Calculated properties

compound & space group & case & theory & remark & valence band maximum below the vacuum level [eV] & measured \\
\hline
Rb₂RuO₄ (rubidium ruthenate) & Pnma & (101) face, half a plane of O termination above half a plane of O and RuO₂, from the bulk band edges & DFT (r2SCAN) & - & 4.80 & - \\
Cu₆Zn₃Sn₃Se₄S₈ & Cm & (201̄) face, Cu₄Se₃S (out of Cu₆Se₄S₂) termination above Zn₃Sn₃S₆, from the bulk band edges & hybrid DFT (HSE06) & - & 5.96 & - \\
CdP₂ (cadmium diphosphide) & Pna2₁ & (100) face, Cd termination above P, from the bulk band edges & DFT (r2SCAN) & - & 4.80 & - \\
Li₄Ca₂MgSi₂N₆ & C2/m & (111̄) face, Li termination above LiCaN, from the bulk band edges & hybrid DFT (HSE06) & - & 4.27 & - \\
Ca₃SeC₃ & P6̄m2 & (112̄0) face, 6.1 Å thick & hybrid DFT (HSE06) & - & 3.50 & - \\
Al2Se3 & P3m1 & sheet, 1 layer & DFT (LDA) & doubtful & 6.63 & - \\
LaAu3F12 & R-3c & (10-11) surface, ending in F over F and F, from the bulk band edges & hybrid DFT (HSE06) & - & 10.45 & - \\
AuIn₅Te₈ & C2 & (100) face, 2 Te (out of InTe₂) termination above In (out of InTe₂) and Te, from the bulk band edges & r2SCAN+rVV10 & - & 5.06 & - \\
SnSe (tin(II) selenide) & - & (110)-oriented slab, thickness of about 8 Å, with substitution of the outermost Se by S & HSE03 & - & 4.70 & - \\
BaNbF₇ & P2₁/m & (101̄) face, F termination above 2 F, F, Nb, Ba and 2 F, from the bulk band edges & hybrid DFT (HSE06) & - & 10.84 & - \\
Cs3VO4 & Pnma & (001) surface & DFT (r2SCAN) & - & 3.19 & - \\
Na₃BS₃ (sodium orthothioborate) & C2/c & (001) face, half a plane of Na termination above BS₃, from the bulk band edges & hybrid DFT (HSE06) & - & 4.46 & - \\
danburite (CaSi₂B₂O₈) & - & (101) face, 2 O termination above Ca, from the bulk band edges & hybrid DFT (HSE06) & - & 8.49 & - \\
SrFeF₅ & P2₁/c & (010) face, half a plane of F termination above F, from the bulk band edges & r2SCAN+U & - & 8.66 & - \\
MgAu₂F₈ & P2₁/c & (011) face, F termination above F, Au, F and F, from the bulk band edges & DFT (r2SCAN) & - & 9.74 & - \\
Bi₂P₄O₁₃ & C2/c & (201̄) face, O termination above O and 2 O, from the bulk band edges & DFT (r2SCAN) & - & 8.73 & - \\
BiSc₂IrO₈ & Cmmm & (010) face, 2 O termination above BiSc₂IrO₄, from the bulk band edges & hybrid DFT (HSE06) & - & 7.80 & - \\
SrCa₂V₂O₈ & R3̄ & (011̄5) face, O termination above O and O, from the bulk band edges & hybrid DFT (HSE06) & - & 8.32 & - \\
Gd₂OSe₂ & Pnma & (001) face, Se termination above Gd, Gd, O, Se and Se, from the bulk band edges & DFT (r2SCAN) & - & 6.13 & - \\
BaLaAuTe₃ & Cmcm & (001) face, half a plane of BaAuTe termination above Te, from the bulk band edges & r2SCAN+rVV10 & - & 4.73 & - \\
Gd3GaO6 & Cmc21 & (010) surface, ending in 2 O over O, from the bulk band edges & DFT (r2SCAN) & - & 6.87 & - \\
SrLaO₂(O₂) & Cm & (100) face, O termination above O, O and La, from the bulk band edges & hybrid DFT (HSE06) & - & 7.24 & - \\
anatase titania & I4₁/amd & (101) face, 3.5 Å thick & DFT (PBEsol) & - & 7.82 & surface ionisation energy = 8.07 eV ((101) face, photoelectron spectroscopy) \\
MgAlON & Pca2₁ & (110) face, O termination above Mg, from the bulk band edges & DFT (r2SCAN) & - & 4.78 & - \\